Simulation summary

open-framework Si (Si24) (space group Cmcm)
functional: DFT (PBEsol)
lowest optical-branch frequency at the BZ center (negative for an imaginary mode): 54.93 cm^-1
isotropically averaged linear thermal expansion coefficient (TEC) at 300 K: 1.113 10⁻⁶/K
mean Gruneisen parameter ⟨γ⟩ (300 K): 0.174
isobaric heat capacity C$_{p}$ at T = 300 K: 2.419 k_B per atom
entropy (298.15 K): 2.509 k_B per atom
measured: Si (Fd-3m): Grüneisen parameter 0.44 (single crystal, 300 K), heat capacity 20 J/(mol K) (300 K), standard entropy 18.83 J/(mol K) (298.15 K); Si (diamond cubic, Fd-3m): linear thermal expansion coefficient 2.6 10⁻⁶/K (300 K)

VRh6Pt5 (space group Cmmm)
functional: r2SCAN meta-GGA
E above hull: 21 meV per atom
cohesive energy (E$_{coh}$): 5.69 eV atom⁻¹
electronic density of states at the Fermi level N(E$_{F}$): 1.00 per eV per atom
band-structure Sommerfeld coefficient γ$_{band}$: 28.4 mJ/(mol K²)
density: 15.96 g/cm³
formation enthalpy with spin-orbit coupling: -0.219 eV atom⁻¹

LaCu$_{3}$Si$_{2}$ (space group C2/m)
functional: r2SCAN meta-GGA
E above hull: 53 meV per atom
cohesive energy (E$_{coh}$): 4.62 eV atom⁻¹
electronic density of states at the Fermi level N(E$_{F}$): 0.31 per eV per atom
band-structure Sommerfeld coefficient γ$_{band}$: 4.44 mJ/(mol K²)
density: 6.53 g/cm³

L10 MnPd (space group P4/mmm)
functional: r2SCAN meta-GGA
isobaric heat capacity at 300 K: 48.6 J/(mol K)
heat capacity per unit mass at 300 K: 0.301 J/g·K
molar electronic heat capacity C$_{e}$: 0.2 J/(mol K)

Ru2TiSi (space group Fm-3m)
functional: r2SCAN meta-GGA
50 K vibrational entropy: 2.8 J/(mol K)
100 K vibrational entropy: 18.8 J/(mol K)
200 K vibrational entropy: 60.4 J/(mol K)
298 K vibrational entropy: 93.2 J/(mol K)
600 K vibrational entropy: 158.8 J/(mol K)
1000 K vibrational entropy: 208.4 J/(mol K)

Ir$_{2}$FeGa (space group P4/mmm)
functional: r2SCAN meta-GGA
E above hull: 22 meV per atom
cohesive energy (E$_{coh}$): 5.77 eV atom⁻¹
electronic density of states at the Fermi level N(E$_{F}$): 0.27 per eV per atom
band-structure Sommerfeld coefficient γ$_{band}$: 2.56 mJ/(mol K²)
density: 15.48 g/cm³
formation enthalpy with spin-orbit coupling: -0.306 eV atom⁻¹

VRuFe$_{2}$ (space group P4/mmm)
functional: PBEsol+DMFT
Sommerfeld coefficient γ: 29.876 mJ/(mol K²)

Ca$_{2}$Pd$_{4}$Sn$_{3}$Bi (space group P$\bar{4}$m2)
functional: r2SCAN meta-GGA
E above hull: 66 meV per atom
cohesive energy (E$_{coh}$): 3.91 eV atom⁻¹
electronic density of states at the Fermi level N(E$_{F}$): 0.46 per eV per atom
band-structure Sommerfeld coefficient γ$_{band}$: 10.9 mJ/(mol K²)
density: 7.71 g/cm³
formation enthalpy with spin-orbit coupling: -0.628 eV atom⁻¹

Zr$_{5}$Al$_{3}$N (space group P6$_{3}$/mcm)
functional: r2SCAN meta-GGA
50 K vibrational entropy: 21.6 J/(mol K)
100 K vibrational entropy: 74.7 J/(mol K)
200 K vibrational entropy: 177.3 J/(mol K)
298 K vibrational entropy: 252.9 J/(mol K)
600 K vibrational entropy: 400.5 J/(mol K)
1000 K vibrational entropy: 513.0 J/(mol K)

Y$_{3}$HfSb$_{4}$ (space group P2/c)
functional: r2SCAN+rVV10
E above hull: 46 meV per atom
cohesive energy (E$_{coh}$): 5.03 eV atom⁻¹
electronic density of states at the Fermi level N(E$_{F}$): 0.27 per eV per atom
band-structure Sommerfeld coefficient γ$_{band}$: 5.12 mJ/(mol K²)
density: 6.94 g/cm³
formation enthalpy with spin-orbit coupling: -1.172 eV atom⁻¹

TiOsIrIn (space group F$\bar{4}$3m)
functional: r2SCAN meta-GGA
lowest optical-branch frequency at the BZ center (negative for an imaginary mode): 165.7 cm^-1
isotropically averaged linear thermal expansion coefficient (TEC) at 300 K: 6.872 10⁻⁶/K
mean Gruneisen parameter ⟨γ⟩ (300 K): 1.969
isobaric heat capacity C$_{p}$ at T = 300 K: 95.16 J/(mol K)
entropy (298.15 K): 130.24 J/(mol K)

Pd2Cu5Au2 (space group C2/m)
functional: r2SCAN meta-GGA
E above hull: 48 meV per atom
cohesive energy (E$_{coh}$): 3.91 eV atom⁻¹
electronic density of states at the Fermi level N(E$_{F}$): 0.29 per eV per atom
band-structure Sommerfeld coefficient γ$_{band}$: 6.21 mJ/(mol K²)
density: 12.51 g/cm³
formation enthalpy with spin-orbit coupling: -0.085 eV atom⁻¹

Cu$_{5}$Si$_{2}$ (space group C2/m)
functional: PET-MAD, harmonic, on a structure that the potential relaxed and DFT didn't
upper-to-lower edge frequency ratio of the lowest phonon band gap (machine-learning potential, 1 if no gap): 1.02
vibrational zero-point energy calculated with a machine learning force field: 36.0 meV per atom
vibrational entropy at 298 K from a machine-learning potential: 210.0 J/(mol K)

TaFe$_{2}$ (space group Fd$\bar{3}$m)
functional: r2SCAN meta-GGA
E above hull: 0.0 meV per atom
cohesive energy (E$_{coh}$): 5.84 eV atom⁻¹
electronic density of states at the Fermi level N(E$_{F}$): 1.00 per eV per atom
band-structure Sommerfeld coefficient γ$_{band}$: 7.11 mJ/(mol K²)
density: 12.07 g/cm³
formation enthalpy with spin-orbit coupling: -0.087 eV atom⁻¹
measured: TaFe2 (P63/mmc): formation enthalpy -57.8 kJ/mol

cobalt (Co), film with its surfaces parallel to the (0001) planes, thickness ≈ 10 Å, Ir substituted for the outermost Co
functional: PBEsol+DMFT
Sommerfeld coefficient γ: 9.315 mJ/(mol K²)

ScNiPtSn (space group F$\bar{4}$3m)
functional: r2SCAN meta-GGA
E above hull: 96 meV per atom
cohesive energy (E$_{coh}$): 5.14 eV atom⁻¹
electronic density of states at the Fermi level N(E$_{F}$): 0.53 per eV per atom
band-structure Sommerfeld coefficient γ$_{band}$: 5.00 mJ/(mol K²)
density: 10.53 g/cm³
formation enthalpy with spin-orbit coupling: -0.719 eV atom⁻¹

SrZrPt$_{2}$ (space group P4/mmm)
functional: r2SCAN meta-GGA
E above hull: 67 meV per atom
cohesive energy (E$_{coh}$): 5.70 eV atom⁻¹
electronic density of states at the Fermi level N(E$_{F}$): 0.51 per eV per atom
band-structure Sommerfeld coefficient γ$_{band}$: 4.84 mJ/(mol K²)
density: 10.84 g/cm³
formation enthalpy with spin-orbit coupling: -0.954 eV atom⁻¹

YRuIrSi$_{2}$ (space group I$\bar{4}$m2)
functional: r2SCAN meta-GGA
E above hull: 0.0 meV per atom
cohesive energy (E$_{coh}$): 6.49 eV atom⁻¹
electronic density of states at the Fermi level N(E$_{F}$): 0.30 per eV per atom
band-structure Sommerfeld coefficient γ$_{band}$: 3.55 mJ/(mol K²)
density: 8.85 g/cm³
formation enthalpy with spin-orbit coupling: -1.103 eV atom⁻¹

Sc$_{4}$Ni$_{2}$Pt (space group R$\bar{3}$m)
functional: r2SCAN meta-GGA
E above hull: 82 meV per atom
cohesive energy (E$_{coh}$): 5.08 eV atom⁻¹
electronic density of states at the Fermi level N(E$_{F}$): 0.63 per eV per atom
band-structure Sommerfeld coefficient γ$_{band}$: 10.50 mJ/(mol K²)
density: 6.50 g/cm³
formation enthalpy with spin-orbit coupling: -0.631 eV atom⁻¹

Sc$_{3}$Co$_{8}$Sn (space group P3m1)
functional: r2SCAN meta-GGA
E above hull: 27 meV per atom
cohesive energy (E$_{coh}$): 4.66 eV atom⁻¹
electronic density of states at the Fermi level N(E$_{F}$): 0.74 per eV per atom
band-structure Sommerfeld coefficient γ$_{band}$: 20.9 mJ/(mol K²)
density: 7.28 g/cm³
formation enthalpy with spin-orbit coupling: -0.232 eV atom⁻¹

dicobalt boride (Co2B) (space group C2/m)
functional: PBEsol+DMFT
Sommerfeld coefficient γ: 27.702 mJ/(mol K²)
measured: Co2B (I4/mcm): Sommerfeld coefficient 13.401 mJ/(mol K²)

MgNi$_{5}$Al$_{6}$ (space group Cmmm)
functional: r2SCAN meta-GGA
E above hull: 103 meV per atom
cohesive energy (E$_{coh}$): 4.38 eV atom⁻¹
electronic density of states at the Fermi level N(E$_{F}$): 0.29 per eV per atom
band-structure Sommerfeld coefficient γ$_{band}$: 8.3 mJ/(mol K²)
density: 5.30 g/cm³

Pd$_{7}$AgAu$_{4}$ (space group P$\bar{1}$)
functional: r2SCAN meta-GGA
E above hull: 10 meV per atom
cohesive energy (E$_{coh}$): 3.85 eV atom⁻¹
electronic density of states at the Fermi level N(E$_{F}$): 0.87 per eV per atom
band-structure Sommerfeld coefficient γ$_{band}$: 24.5 mJ/(mol K²)
density: 14.24 g/cm³
formation enthalpy with spin-orbit coupling: -0.089 eV atom⁻¹

Pd$_{6}$In$_{5}$Ga (space group Cmmm)
functional: r2SCAN meta-GGA
E above hull: 31 meV per atom
cohesive energy (E$_{coh}$): 3.84 eV atom⁻¹
electronic density of states at the Fermi level N(E$_{F}$): 0.28 per eV per atom
band-structure Sommerfeld coefficient γ$_{band}$: 8.0 mJ/(mol K²)
density: 10.43 g/cm³